{"compound": "C32H18F20O6U", "space_group": "P-1", "method": "r2SCAN+rVV10", "nearest neighbours (H–C) [Å]": 1.09, "nearest neighbours (C–O) [Å]": 1.31, "nearest neighbours (C–F) [Å]": 1.33, "nearest neighbours (U–O) [Å]": 1.99}
{"compound": "InSbSe", "space_group": "Cm", "system": "at 600 K", "method": "r2SCAN+rVV10", "lattice thermal conductivity (a) [W/(m K)]": 0.46, "lattice thermal conductivity (b) [W/(m K)]": 3.0, "lattice thermal conductivity (c) [W/(m K)]": 0.90}
{"compound": "TaNiGa", "space_group": "F-43m", "system": "+2% biaxial strain in the (001) plane", "method": "HSE06 hybrid DFT", "lowest optical phonon at the zone centre (negative if imaginary) [cm⁻¹]": 187.9}
{"compound": "glassy Al0.51La0.33Ta0.16O1.66", "method": "r2SCAN+rVV10", "remark": "a learned potential made the glass", "Cahill-Pohl minimum thermal conductivity at 300 K [W/(m K)]": 0.92, "Cahill-Pohl minimum thermal conductivity at high temperature [W/(m K)]": 1.0, "longitudinal speed of sound [km/s]": 5.11, "transverse speed of sound [km/s]": 2.65}
{"compound": "La6SnP2Te3", "space_group": "C2/m", "method": "r2SCAN+rVV10", "interband ε2 (3 eV)": 7.5, "interband ε2 (5 eV)": 8.5}
{"compound": "MnFe", "space_group": "Cmme", "method": "WC", "density of states within about 0.2 eV of the Fermi level [states/eV per atom]": 1.430, "mean Fermi velocity [10⁵ m/s]": 2.446, "spin polarisation near the Fermi level [%]": 43.49, "largest spin moment on one atom [μB]": 2.132}
{"compound": "Nb3Cu", "space_group": "Pm-3n", "system": "lattice parameters set to Nb3Au values", "method": "r2SCAN meta-GGA", "mean distance to the nearest neighbour [Å]": 2.686, "mean distance from the Cu site to its 12 nearest neighbours [Å]": 2.917}
{"compound": "CuAg8In2", "space_group": "C2/m", "method": "r2SCAN meta-GGA", "plasma frequency [eV]": 7.27, "rms Fermi velocity [×10⁵ m/s]": 11.7, "resistivity times mean free path [×10⁻¹⁶ Ω m²]": 11.3, "lowest plasma frequency [eV]": 6.94, "highest plasma frequency [eV]": 7.47, "resistivity times mean free path along best axis [×10⁻¹⁶ Ω m²]": 10.8}
{"compound": "PbUSiO6·H2O", "space_group": "P21/c", "method": "r2SCAN meta-GGA", "distance to the next valence band [eV]": 0.00}
{"compound": "Pt2AgGa2", "space_group": "P-3m1", "method": "rev-vdW-DF2", "volume [Å³/atom]": 17}
{"compound": "Hf4AlC2Te", "space_group": "P-6m2", "method": "r2SCAN meta-GGA", "bulk modulus [GPa]": 145}
{"compound": "YBiO3", "space_group": "R3c", "system": "Na on Bi's site", "method": "the study of a defect (r2SCAN, against HSE06's band edges)", "defect's formation energy in mid-gap, under the growth that favours it [eV]": -0.65}
{"compound": "MgAu2Ga", "space_group": "P63/mmc", "method": "r2SCAN meta-GGA", "energy of formation [eV/atom]": -0.4}
{"compound": "Cu3Sc2(SeO3)6", "space_group": "P21/c", "method": "r2SCAN meta-GGA", "electron density of states mass [m_e]": 13, "effective density of conduction states at 300 K [per cm³]": 1.1e+21, "distance to the next conduction band of its spin [eV]": 0.00, "hole mass [m_e]": 23, "hole density of states mass [m_e]": 11, "effective density of valence states at 300 K [per cm³]": 9.6e+20}
{"compound": "Fe3Pt2Ni5", "space_group": "P4/mmm", "system": "(110) face, d_slab = 3.7 Å", "method": "DFT (PBEsol)", "work function [eV]": 5.0}
{"compound": "Ba5Ta2O9(O2)", "space_group": "C2/c", "method": "r2SCAN meta-GGA", "bulk over shear modulus": 2.14, "longitudinal sound speed [km/s]": 4.42, "transverse sound speed [km/s]": 2.37, "mean sound speed [km/s]": 2.65, "Debye temperature [K]": 312, "minimum lattice thermal conductivity [W/(m K)]": 0.80}
{"compound": "6H-SiC(0001)/Re2P interface", "method": "r2SCAN with HSE06 band edges", "remark": "this method failed its lab check", "electron barrier [eV]": 1.06, "hole barrier [eV]": 1.85}
{"compound": "MnTe(10-12) with a fcc Co(111) overlayer", "method": "r2SCAN+rVV10 with HSE06 band edges", "remark": "this method failed a lab check: a barrier's change between two metals on one substrate", "electron barrier [eV]": 0.467, "hole barrier [eV]": 0.598}
{"compound": "ZrMo2N", "space_group": "P4/nmm", "method": "rSCAN", "density of states within about 0.2 eV of the Fermi level [states/eV per atom]": 0.496}
{"compound": "Li2FeV(PO4)2F2", "space_group": "P-1", "method": "HSE06 hybrid DFT", "theoretical band gap [eV]": 2.8}
{"compound": "Sr3ZnSi2", "space_group": "P21/c", "method": "r2SCAN meta-GGA", "nearest neighbours (Zn–Si) [Å]": 2.27, "nearest neighbours (Sr–Si) [Å]": 3.12, "nearest neighbours (Sr–Zn) [Å]": 3.23}
{"compound": "LiCrP2O7", "space_group": "C2", "system": "temperature: 300", "method": "Boltzmann equation in the hybrid HSE06", "remark": "without scattering by spins", "mean lattice thermal conductivity at 300 K by the Boltzmann equation in HSE06 [W/(m K)]": 4.22, "lattice thermal conductivity in its worst direction at 300 K by the Boltzmann equation in HSE06 [W/(m K)]": 2.98, "ratio of the best direction's lattice thermal conductivity to the worst's at 300 K by the Boltzmann equation in HSE06": 1.86}
{"compound": "Co3Sb", "space_group": "Pm-3m", "method": "HSE06 hybrid DFT", "volume [Å³/atom]": 12}
{"compound": "La2YC6", "space_group": "C2/m", "method": "r2SCAN meta-GGA", "resistivity times mean free path along worst axis [×10⁻¹⁶ Ω m²]": 15.6}
{"compound": "FeNi9Ge2", "space_group": "P4/mmm", "method": "r2SCAN meta-GGA", "net moment [μB/atom]": 0.5}
{"compound": "TlAlS2", "space_group": "I4/mcm", "method": "HSE06 hybrid DFT", "lowest optical phonon at the zone centre (negative if imaginary) [cm⁻¹]": -63.63}
{"compound": "La3Pb4", "space_group": "Immm", "method": "SOGGA", "remark": "doubtful: it includes the strain energy of another functional's geometry", "energy of formation [eV/atom]": -0.5, "measured": "La3Pb4 (phase not stated): formation enthalpy -448.1 kJ/mol, or -0.6635 eV/atom (direct isoperibol calorimetry)"}
{"compound": "MgCrAu14", "space_group": "P4/mmm", "method": "r2SCAN meta-GGA", "states at the Fermi level [per eV per atom]": 0.30}
{"compound": "BaAu2Al", "space_group": "Pnma", "method": "r2SCAN meta-GGA", "quadrupole coupling size (Al) [MHz]": 4.21, "highest NQR line (Al) [MHz]": 1.17}
{"compound": "CaAg2SnS4", "space_group": "I-42m", "method": "r2SCAN+rVV10 and r2SCAN", "remark": "signs depend on the cell's orientation", "piezoelectric strain coefficient (d14) [pC/N]": -22.5, "piezoelectric strain coefficient (d36) [pC/N]": -53.1}
{"compound": "RuSb2O6", "space_group": "P42/mnm", "method": "r2SCAN meta-GGA", "hydrostatic bulk modulus [GPa]": 191}
{"compound": "CH3NdO7S", "space_group": "P43", "method": "r2SCAN+rVV10", "volume [Å³/atom]": 11, "measured": "volume 10.93 Å³/atom (293 K, diffraction)"}